First-principles data

PBEsol+DMFT gives Cr2B (Fddd) (+1.2% biaxial strain in the (001) plane) a computed band gap of 0.0 eV. In the lab, unstrained Cr2B (Fddd) shows a band gap of 0 eV (a metal, no gap).
HSE06 gives NiTeMoO6 (P21212) (remark: not the ground state) a computed band gap of 3.9 eV.
an optimally tuned hybrid with spin-orbit coupling gives Rb₂PaF₇ (C2/c) a computed band gap of 8.9 eV.
HSE06 predicts that K₂SnF₆ (P3̄1m) has a computed band gap of 7.8 eV.
r2SCAN gives BaSrAuAs (F4̄3m) (on the lattice of BaSrAuSb) a computed band gap of 0.9 eV.
GW (G0W0 from r2SCAN) gives BiPO₄ (P2₁/m) a computed band gap of 6.2 eV. In the lab, it shows an optical gap of 4.2 eV (from a Tauc plot for an indirect gap, at an unstated temperature, by diffuse reflectance, on a powder).
HSE06 gives LaAgSbF (P4/nmm) (-2% uniaxial strain along [001]) a computed band gap of 0.2 eV.
HSE06 predicts that MgInF₅ (C2/c) has a computed band gap of 6.9 eV.
HSE06 predicts that Ti₂NiSi₂ (P4/mbm) (on the lattice of Ti2IrSi2) has a computed band gap of 0.0 eV.
SCAN0 gives Al₃PAs₂ (Pmm2) (on the lattice of Ga3PAs2) a computed band gap of 2.7 eV.
HSE06 gives Na₃MnCr₂Se₆ (C2/m) a computed band gap of 0.2 eV.
HSE06 gives C₁₀H₁₈Cu₂N₄O₁₀ (P1̄) a computed band gap of 3.9 eV.
HSE06 gives PmTiSbO6 (P-31c) (remark: 4f levels left out) a computed band gap of 4.8 eV.
DSH gives zincblende MgSe (F4̄3m) (+3% biaxial strain in the (001) plane) a computed band gap of 4.3 eV. When unstrained MgSe (zincblende, F-43m) is measured, the band gap is 4.0 eV.
CAM-B3LYP gives BaLa₂In₂Se₇ (Pbam) (on the r2SCAN+rVV10 structure) a computed band gap of 4.0 eV.
HSE06 predicts that GaHfS (P4/nmm) has a computed band gap of 0.0 eV.
HSE06 gives LaPdHgGa₂ (I4̄m2) a computed band gap of 0.0 eV.
HSE06 predicts that Mg₃Rh₂PdSn₃ (P6̄2m) has a computed band gap of 0.0 eV.
r2SCAN predicts that K₂TlNbO₄ (Fmm2) has a computed band gap of 3.2 eV.
HSE06 gives CaZn2IrO6 (C2/c) a computed band gap of 1.7 eV.
r2SCAN gives AgGaS₂ (R3̄m) a computed band gap of 0.3 eV. In experiments on AgGaS2 (I-42d), the band gap is 2.56 eV.
r2SCAN predicts that Zr6RuN (P-1) has a computed band gap of 0.0 eV.
r2SCAN+D4 predicts that a (010) slab of MgBi₂O₄ (C2/m) (5.0 Å film) has a computed band gap of 1.8 eV.
SOGGA gives Rb₂SiSb₂ (Ibam) (+1% biaxial strain in the (010) plane) a computed band gap of 0.6 eV.